First-principles data

| Compound | Symmetry | Case | Method | Remark | Result | measured |
|---|---|---|---|---|---|---|
| Ga2Ge2O7 | P2_1/c | - | r²SCAN | - | energy above hull 56 meV/atom; cohesive energy 4.91 eV/atom; density 5.02 g/cm³ | - |
| Ba3Ti2O7 | Imm2 | - | HSE06+BSE | - | binding energy of the lowest direct exciton 0.479 eV; energy of the lowest bright exciton 3.268 eV; refractive index at 589 nm with excitons 2.323 | - |
| Fe5S4 | I4/m | - | LDA | - | density of states within about 0.2 eV of the Fermi level 0.956 states/eV per atom; spin polarisation near the Fermi level -39.60 %; largest spin moment on one atom 2.909 μB | - |
| SrAg3In2 | P6_3/mmc | - | r²SCAN | - | width of hyperbolic range 0.05 eV; mean interband ε2 from 800 to 2500 nm 30 | - |
| ZnSnBi2 | I-42d | - | HSE06 | - | lowest optical phonon at the zone centre (negative if imaginary) 31.20 cm⁻¹ | - |
| Ca3FeCl8 | C222 | - | r2SCAN+U+rVV10 | - | effective density of valence states at 300 K 5.3e+20 per cm³; distance to the next valence band of its spin 1.21 eV; distance to the valence top of the other spin 0.66 eV | - |
| CuAl2AsSe2 | I-4m2 | - | r²SCAN | - | highest phonon frequency 408 cm-1; highest longitudinal phonon frequency at gamma 408 cm-1; mean phonon frequency 204 cm-1; Debye temperature of the mean phonon frequency 391 K; widest phonon gap 102 cm-1; zero point energy 37.9 meV/atom | - |
| Nb2VSi2 | P4/mbm | - | r²SCAN | - | reflectance (450 nm) 49 %; reflectance (550 nm) 51 %; reflectance (633 nm) 55 %; reflectance (650 nm) 55 % | - |
| InP | P42/mnm | - | r²SCAN | - | volume 27 Å³/atom | InP (F-43m): volume = 25.03 Å³/atom (diffraction) |
| Sr2Ag3Ga2 | Cmcm | - | r²SCAN | - | shear modulus 18.5 GPa; Young's modulus 49.3 GPa; Poisson ratio 0.33; density 6.27 g/cm³; hydrostatic bulk modulus 48.6 GPa; universal anisotropy index 1.2 | - |
| NaBrF2 | P6_3/mmc | pressurized to 8 GPa | r²SCAN | - | change in volume -16.11 % | - |
| LaMgPt4 | F-43m | - | r²SCAN | - | superconducting gap 0.098 meV; London penetration depth 56 nm; coherence length 810 nm; Sommerfeld coefficient with phonon enhancement 8.6 mJ/(K² mol of formula units); states of both spins at Fermi level 0.40 per eV per atom; plasma energy 4.4 eV | - |
| Zn4InHg3Al4 | I4mm | - | PBEsol | - | bulk modulus 66 GPa | - |
| HfNi12Zn3 | P4/mmm | - | r²SCAN | - | electrons per atom (filled shells, Hf 5d) 3.3; band centre from the Fermi level (filled shells, Hf 5d) -3.15 eV; electrons per atom (filled shells, Ni 3d) 8.9; band centre from the Fermi level (filled shells, Ni 3d) -1.90 eV; electrons per atom (filled shells, Zn 3d) 10; band centre from the Fermi level (filled shells, Zn 3d) -7.21 eV | - |
| MgGa5Al | P4/mmm | - | r²SCAN | - | reflectance (450 nm) 85 %; reflectance (550 nm) 83 %; reflectance (633 nm) 82 %; reflectance (650 nm) 82 % | - |
| NaCaY(SO4)3 | R3c | - | r²SCAN | - | electrons per atom (filled shells, Y 4d) 1.1; band centre from the valence band top (filled shells, Y 4d) -4.14 eV; electrons per atom (filled shells, S 3p) 1.2; band centre from the valence band top (filled shells, S 3p) -6.06 eV; electrons per atom (filled shells, O 2p) 4.9; band centre from the valence band top (filled shells, O 2p) -2.72 eV | - |
| defect chalcopyrite magnesium gallium selenide | - | - | r2SCAN+rVV10 | - | energy above hull 0.0 meV/atom; cohesive energy 3.59 eV/atom; density 4.53 g/cm³ | - |
| CaMgAgLa | Imm2 | - | PET-OMAD-S (machine-learned potential) | - | volume 28 Å³/atom | - |
| BaP8 | P-1 | P vacancy, site 2i at 0.1 0.38 0.67 | DD-RSH-CAM | further charges may be stable | transition level above valence band (+1/0) 0.57 eV; transition level below conduction band (+1/0) 0.89 eV; transition level above valence band (0/-1) 0.61 eV; transition level below conduction band (0/-1) 0.85 eV | - |
| MgAg6Al | P-6m2 | - | MACE-MPA-0 (machine-learned potential) | - | bulk modulus 77 GPa | - |
| CaCuAuP | P4/nmm | - | r²SCAN | - | unscreened plasma energy of free electrons 4.60 eV; least unscreened plasma energy over polarisations 1.46 eV; lowest plasmon 13.17 eV; sunlight absorbed by an opaque piece 47 %; daylight through a 10 nm film 43 %; width of hyperbolic range 0.43 eV | - |
| CsPrF4 | R-3m | - | r2SCAN+rVV10 | - | density 4.87 g/cm³; energy above competing phases 61 meV/atom | - |
| GeSiC | Ima2 | pressurized to 9 GPa | r²SCAN | - | density of states within about 0.2 eV of the Fermi level 0.330 states/eV per atom | - |
| glassy Si0.72Ca0.17Y0.11O0.906N0.579 | - | - | r2SCAN+rVV10 | a learned potential made the glass | harmonic heat capacity (500 K) 0.843 J/(g K); harmonic heat capacity (600 K) 0.893 J/(g K) | - |